Computed values

[DFT (PBEsol)] CsAgCdTe2 (I-4m2) (remark: without LO-TO splitting): maximum zone-center phonon frequency (no LO-TO splitting) = 141 cm⁻¹
[r2SCAN meta-GGA] chalcopyrite ZnGeP₂ (I4̄2d), neutral vacant phosphorus site, at the P-rich extreme: formation energy before relaxation = 2.94 eV, total moment difference (final − initial) = 0.9 Bohr magnetons
[DFT-LDA] La₆Al₂NO (Fm3̄m), zinc atom occupying an aluminum lattice site, substituted fraction x = 1/8: density of electronic states g(E) within roughly 0.4 eV on either side of the Fermi level = 0.573 states/eV per atom
[r2SCAN meta-GGA] CdSiTeO₆ (P3̄1c): mean atomic volume = 11.4 Å^3/atom
[HSE06 hybrid DFT] CuZrF₆·4H₂O (P2₁/c): theoretical smallest direct gap = 4.98 eV
[HSE06 hybrid DFT] CdTiTeO₆ (P3̄1c): theoretical electronic band gap = 3.96 eV
[r2SCAN meta-GGA] Nb₁₂ZnIn₃ (Pmmm): wavelength of the dip in reflectivity = 490 nm, reflectance at the dip minimum = 54 %
[r2SCAN meta-GGA] Gd₂NpN₄ (Pbam): E_form = -1.66 eV/atom
[r2SCAN+U+rVV10] Tl₂PbCrCl₆ (P1̄): nearest-neighbour bond length d(Cr–Cl) = 2.40 Å, nearest-neighbour bond length d(Pb–Cl) = 2.84 Å, nearest-neighbour bond length d(Tl–Cl) = 3.21 Å
[r2SCAN meta-GGA] BiCuNiS₃ (P2₁2₁2₁): rms vibrational amplitude of Ni in the a direction at 298 K = 0.097 Å, Ni rms displacement from equilibrium along b, ⟨u_b²⟩^(1/2), at 298 K = 0.091 Å, root-mean-square displacement of nickel along the c axis at 298 K = 0.092 Å, rms vibrational amplitude of S in the a direction at 298 K = 0.103 Å, S rms displacement from equilibrium along b, ⟨u_b²⟩^(1/2), at 298 K = 0.097 Å, root-mean-square displacement of sulfur along the c axis at 298 K = 0.094 Å
[r2SCAN+rVV10] Y₂InTe₄ (Fd3̄m): mean Bader basin volume V_Bader of Y = 16.6 Å3, mean Bader basin volume V_Bader of In = 28.1 Å3, mean Bader basin volume V_Bader of Te = 47.7 Å3
[SevenNet-0 (machine-learned potential)] Zr2Ti4FeAs2 (Amm2): arithmetic mean of the Voigt and Reuss shear moduli = 35.08 GPa, aggregate Young's modulus Y (VRH) = 96.00 GPa, VRH Poisson's ratio = 0.368, isotropic aggregate VP = 5.198 km s⁻¹, polycrystalline shear wave velocity = 2.373 km s⁻¹, Debye temperature ΘD from the average sound velocity = 308.7 K
[PET-MAD-S 1.6 (machine-learned potential)] BaAuZn2Sn (I4mm): wavenumber of the lowest-lying optical phonon at the Brillouin zone centre (negative if imaginary) = 48.06 cm⁻¹
[r2SCAN meta-GGA] Ta₂MnCo₃ (R3̄m), (123̄2)-oriented surface: work function Φ = 4.08 eV
[r2SCAN+D4] SbAs (C2/m): compression modulus = 25 GPa
[r2SCAN+SOC] Ge₄SiS₆ (Cc), n-type carriers: maximum PF/τ at 300 K = 9.3 ×10¹⁰ W/(m K² s), maximum PF/τ at 600 K = 20 ×10¹⁰ W/(m K² s), maximum PF/τ at 900 K = 24 ×10¹⁰ W/(m K² s)
[DFT (PBE)] CoTa2O6 (P42/mnm): mean atomic volume = 11.7 Å^3/atom [experimental value: volume 11.43 Å³/atom (diffraction)]
[r2SCAN+SOC] Ba₂AlTaO₆ (Fm3̄m), n-type carriers: thermopower S with 1e+18 carriers/cm³ at 900 K = -772 μV/K, thermopower S with 1e+19 carriers/cm³ at 900 K = -574 μV/K, thermopower S with 1e+20 carriers/cm³ at 900 K = -378 μV/K, thermopower S with 1e+21 carriers/cm³ at 900 K = -193 μV/K
[HSE06+SOC] ordered GeSe₀.₇₅S₀.₂₅ (Pmn2₁), hole-type charge carriers: thermopower S with 1e+18 carriers/cm³ at 900 K = 662 μV/K, thermopower S with 1e+19 carriers/cm³ at 900 K = 492 μV/K, thermopower S with 1e+20 carriers/cm³ at 900 K = 298 μV/K, thermopower S with 1e+21 carriers/cm³ at 900 K = 132 μV/K
[r2SCAN meta-GGA] tetragonal Na₃SbS₄ (P4̄2₁c) (remark: signs depend on the cell's orientation): piezoelectric modulus e14 = 0.40 C/m2, piezoelectric modulus e36 = 0.21 C/m2
[r2SCAN+U] NaCu4O(PO4)2Cl (P21/c): magnetic moment = 0.00 μB/atom
[r2SCAN+U] Cd₂CoNpO₆ (P2₁/c): me* = 7.90 m0
[r2SCAN meta-GGA] Y₅Mg₄Zr (P4/mmm): compression modulus = 46 GPa
[r2SCAN+rVV10 shifted to the HSE06 gap] RbSnP₂S₇ (C2): theoretical E_onset − Eg = 0.20 eV, optical absorption edge at 10 μm⁻¹ (direct transitions only) = 0.71 eV, coefficient of direct absorption for 589 nm light = 1.6 per μm, ideal solar cell efficiency for a 0.5 μm thick absorber with direct absorption only = 4.7 %